Simulation summary

With HSE06 hybrid DFT, we obtain for 2H-tin disulfide (P-3m1) (after r2SCAN+rVV10 structural relaxation) a calculated Eg of 2.3 eV. As measured, it has a band gap of 2.3 eV (hexagonal).

With HSE06 hybrid DFT, we obtain for monoclinic UCs2Se3 (C2/m) a calculated Eg of 2.3 eV.

Calculations on monoclinic FeSi2P4 (Cm) with r2SCAN+rVV10 yield a calculated Eg of 0.9 eV.

Calculations on orthorhombic TaPuCsO6 (Imma) with HSE06 hybrid DFT yield a calculated Eg of 2.5 eV.

With HSE06 hybrid DFT, we obtain for cubic AlLiK2Cl6 (Fm-3m) a calculated Eg of 5.5 eV.

Calculations on Ni3AlH (Pm-3m) with r2SCAN meta-GGA yield a calculated Eg of 0.0 eV.

With HSE06 hybrid DFT, we obtain for orthorhombic Ag2BaSiS3Se (Cmm2) a calculated Eg of 1.8 eV.

With M06-SX, we obtain for monoclinic PdMnSeS3 (Cm) a calculated Eg of 0.0 eV.

Calculations on a (11-20)-oriented surface of trigonal NaCsPH (P3m1) (15.2 Å thin film) with DFT (PBEsol) yield a calculated Eg of 0.9 eV.

Calculations on rhombohedral CdCs6F8 (R-3) with HSE06 hybrid DFT yield a calculated Eg of 6.9 eV.

With r2SCAN meta-GGA, we obtain for orthorhombic Sc3PS2 (Immm) a calculated Eg of 0.0 eV.

With HSE06 hybrid DFT, we obtain for tetragonal MnCuCs2Cl6 (P4/nmm) a calculated Eg of 1.6 eV.

Calculations on Lu3InS6 (R3) with r2SCANh yield a calculated Eg of 2.9 eV.

With HSE06 hybrid DFT, we obtain for monoclinic AmUSr2O6 (P2_1/c) a calculated Eg of 2.9 eV.

Calculations on monoclinic AuRhLa (P2_1/c) with r2SCAN meta-GGA yield a calculated Eg of 0.0 eV.

Calculations on a random substitutional alloy of BaMo0.25Sn0.75O3 (Pm-3m) with HSE06 hybrid DFT yield a calculated Eg of 1.3 eV.

Calculations on Rb3NaOs2O8 (P-3m1) with HSE06 hybrid DFT yield a calculated Eg of 2.5 eV.

With HSE06 hybrid DFT, we obtain for cubic CsYSe2O6 (Pa-3) a calculated Eg of 5.6 eV.

Calculations on Hf2OSe (R3m) with DFT (PBEsol) yield a calculated Eg of 0.0 eV.

Calculations on CoPt (Pmma) with r2SCAN meta-GGA yield a calculated Eg of 0.0 eV. When CoPt (phase not stated) is measured, the band gap is 0 eV (metallic, no gap).

Calculations on 4H-GaAs (P63mc) with HSE06 hybrid DFT yield a calculated Eg of 1.4 eV. As measured, GaAs (zincblende, F-43m) has a band gap of 1.42 eV (300 K, spectroscopic ellipsometry).

Calculations on orthorhombic antimony arsenide (Imm2) with HSE06+D3(BJ) yield a calculated Eg of 0.0 eV. In the lab, SbAs (R3m) shows a band gap of 0 eV (metallic, no gap).

Calculations on monoclinic C15H12BrN3O (P2_1) with HSE06 hybrid DFT yield a calculated Eg of 3.8 eV.

Calculations on tetragonal Sn2CdMgAs4 (I-4) with GW (G0W0 from r2SCAN) yield a calculated Eg of 0.9 eV.

Calculations on rhombohedral PrSr8Ba7O16 (R-3m) with r2SCAN0 (remark: 4f levels left out) yield a calculated Eg of 0.0 eV.

Calculations on rhombohedral Mn2ZnCs3Cl9 (R3m) with HSE06 hybrid DFT yield a calculated Eg of 4.6 eV.

With HSE06 hybrid DFT, we obtain for Au2AsBi (I-42d) (on the lattice of Tl2AsBi) a calculated Eg of 0.0 eV.

Calculations on tetragonal Ga2InCa3 (P4/mmm) with r2SCAN meta-GGA yield a calculated Eg of 0.0 eV.

With HSE06 hybrid DFT, we obtain for Zr2TlN (P63/mmc) a calculated Eg of 0.0 eV.

Calculations on rhombohedral ordered Cs0.8K0.2H (R-3m) with SCAN+rVV10 yield a calculated Eg of 2.6 eV.

With DFT (PBEsol), we obtain for monoclinic SnAl3V4Ta4 (P2/m) a calculated Eg of 0.0 eV.

With HSE06 hybrid DFT, we obtain for rhombohedral Sn2CdBr6 (R-3m) a calculated Eg of 2.8 eV.